Simulation summary

formula	symmetry	case	functional	remark	result	experimental value
barium molybdenum antimonide (Ba2Mo3Sb3)	P-6m2, #187	-	r2SCAN+rVV10	-	ρ 6.93 g cm⁻³; atomization energy per atom 4.46 eV atom⁻¹; DOS at the Fermi level 0.12 per eV per atom	-
PON	I-4m2, #119	-	DFT (r2SCAN)	-	ρ 2.58 g cm⁻³; E_hull (compound itself excluded from the hull) -55 meV atom⁻¹; atomization energy per atom 4.95 eV atom⁻¹	-
yttrium aluminum indium nitride (YAl2InN4)	Cmmm, #65	-	DFT-LDA	doubtful: it includes the strain energy of another functional's geometry	E_f -1.0 eV atom⁻¹	-
B2 TiAl	Pm-3m, #221	-	DFT (PBEsol)	doubtful: the cell is unstable against strain in DFT	second-order elastic constant C11 83.86 GPa; second-order elastic constant C12 136.1 GPa; second-order elastic constant C44 74.86 GPa	-
rock-salt AgCl	-	-	DFT (PBE)	-	ρ 5.38 g cm⁻³; E_hull (compound itself excluded from the hull) 26 meV atom⁻¹; atomization energy per atom 2.43 eV atom⁻¹	density = 5.56 g/cm³ (cerargyrite, given as specific gravity), cohesive energy = 127 kcal/mol (six-coordinate structure)
potassium tin arsenide (K2SnAs2)	Ibam, #72	-	hybrid DFT (HSE06)	-	calculated band gap 1.7 eV	-
rubidium tantalum oxide (RbTaO3)	R-3, #148	-	DFT (r2SCAN)	-	ρ 6.40 g cm⁻³; atomization energy per atom 6.29 eV atom⁻¹	-
MgCd2TeO6	P21/c	temperature: 300	Boltzmann equation in PET-MAD, on a structure that the potential relaxed and DFT didn't	-	relative weight of the Wigner coherence term in κ_lat at 300 K (BTE with an ML interatomic potential) 10 %; four-phonon scattering rate normalized to the total rate for heat-carrying phonons at 300 K (BTE with MLP force constants) 9 %; mean free path above which phonons carry half of the heat at 300 K (Boltzmann transport, machine-learned potential) 35.0 nm	-
rock-salt KI	-	-	r2SCAN+rVV10	-	calculated smallest direct band-gap energy E_g,dir 4.58 eV	band gap = 6.17 eV
tungsten molybdenum boride (WMoB)	P3m1, #156	on the lattice of WMoC	DFT (PBEsol)	-	basal-plane resistivity scaling figure of merit (ρ_0λ) 12.01 10⁻¹⁶ Ω m²; product of resistivity and electron mean free path along the c direction 7.523 10⁻¹⁶ Ω m²	-
Cs2PbO2F2	I4/mmm	-	r2SCAN+rVV10	-	cell volume per atom 20 A^3/atom	-
zinc-blende GaP	F-43m	at 2 GPa	DFT (PBEsol)	-	cell length a 5.399 Å; ρ 4.251 g cm⁻³; average nearest-neighbor distance 2.338 Å; minimum distance from Ga to its nearest neighbors 2.338 Å; distance from Ga to its farthest first-shell neighbor 2.338 Å; volume strain ε_V -2.213 %	GaP (zincblende, F-43m) at ambient pressure: a = 5.45 Å (300 K), density = 4.13 g/cm³ (300 K)
manganese indium oxide (MnInO3)	Cc, #9	double counting: following, kelvin: 600	PBEsol+DMFT at 600 K	-	proportion of states on the magnetic ions at that gap's poorer edge 62 %	-
gallium iodide (GaI3)	R-3, #148	-	r2SCAN+D4	-	E_f -0.4 eV atom⁻¹	GaI3 (P21/c): formation enthalpy = -239 kJ/mol (at 298 K)
hexagonal K2SiF6	-	-	an estimate of Eu²⁺'s light (r2SCAN+U ΔSCF and a learned potential's force constants)	-	estimated Eu²⁺ Stokes shift 0.31 eV; estimated Eu²⁺ emission bandwidth at 300 K 215 meV	-
lutetium telluride (Lu2Te3)	Fddd, #70	-	hybrid DFT (HSE06)	-	calculated band gap 1.1 eV	-
Mn2IrPt	I4/mmm	-	DFT (r2SCAN)	-	E_f -0.6 eV atom⁻¹	-
dolomite CaMgC2O6	R-3	at 4 GPa	PET-OMAD-S (machine-learned potential)	-	second-order elastic constant C44 44.50 GPa; Poisson's ratio (Voigt–Reuss–Hill average) 0.316; v_L (polycrystal) 7.668 km s⁻¹; v_t (polycrystal) 3.974 km s⁻¹; θ_D from elastic constants 610.7 K	CaMgC2O6 (R-3) at ambient pressure: C44 = 39.8 GPa (ultrasonic), Debye temperature = 602.5 K (single crystal, 298 K, from elastic constants, Hill average from single-crystal elastic constants, ultrasonic pulse); CaMgC2O6 (dolomite, R-3) at ambient pressure: Poisson's ratio = 0.295, longitudinal speed of sound = 6.93 km/s (isotropic polycrystalline average), transverse speed of sound = 3.96 km/s
zinc-blende AlAs	-	-2.25% biaxial strain in the (001) plane	GFN1-xTB (tight binding)	-	ΔE vs. the undeformed cell 5.737 meV atom⁻¹; mean in-plane normal stress in the tension-positive convention -1.957 GPa	-
NaFePd2O6	C2/m	-	r2SCAN+U	-	maximum local magnetic moment 3.98 μB; μ_0M 0.00 T; energy gain of the FM state over the most stable alternative spin configuration -5.7 meV per magnetic atom	-
KScHf2O6	Amm2	-	DFT (PBEsol)	doubtful: it includes the strain energy of another functional's geometry	E_f -3.3 eV atom⁻¹	-
Pb	Fm-3m, #225	-	DFT (PBEsol)	-	B_0 47 GPa	bulk modulus = 43 GPa (300 K)
intermetallic Li2Hg2In	I4mm, #107	wavelength: 250, thickness: 10	DFT (PBE)	-	C* 5; α_sol (flat surface) 21 %; daylight transmittance at a film thickness of 10 nm 22 %; width of the energy window where the principal components of Re ε differ in sign 0.00 eV; reflectance difference between polarizations at 250 nm 4 points	-
zircon-type USiO4	-	-	DFT (r2SCAN)	-	ρ 7.17 g cm⁻³; atomization energy per atom 6.93 eV atom⁻¹	density = 7.16 g/cm³ (coffinite)
Ge2H2O3	Fd-3m	-	r2SCAN+D4	-	cell volume per atom 12 A^3/atom	-
ordered PtGe0.5Si0.5	P4/mmm, #123	on the lattice of Ru2GeSi	DFT (r2SCAN)	-	frequency of the lowest Γ-point optical mode (negative values denote imaginary frequencies) 83.55 cm⁻¹; phonon-induced electrical resistivity parallel to the basal plane at 300 K 11.98 micro-ohm cm; phonon-limited resistivity along the c axis at 300 K 12.69 micro-ohm cm; dimensionless electron–phonon coupling λ_el-ph 0.630; electron mean free path λ (300 K) 8.233 nm	-
TlInBi2	Pmma	(100) surface, 4.8 Å film	DFT (PBEsol)	-	E_vac − E_F 3.9 eV	-
nickel arsenide (Ni6As)	R-3, #148	-	DFT (PBE)	-	rigidity modulus 47 GPa; Young's modulus (Y) 131 GPa	-
TlAgTeO3	Iba2, #45	-	r2SCAN+rVV10	-	dn_avg/dP 51.33 10⁻³ per GPa; maximum stress-optic coefficient 38.8 per TPa; largest longitudinal-mode acousto-optic figure of merit 184.41 10⁻¹⁵ s³/kg; maximum Brillouin figure of merit n⁷p²/(ρv) 1803.7 10⁻⁹ m² s/kg	-
Co3O4	P63mc	-	DFT (r2SCAN)	-	net magnetic moment μ 0.0 μB/atom	-
TiTcAs2	Pmc21	-	DFT (r2SCAN)	-	E_f -0.7 eV atom⁻¹	-
intermetallic Ca3Sc5Al4	P4/mmm, #123	-	DFT (r2SCAN)	-	net magnetic moment μ 0.1 μB/atom	-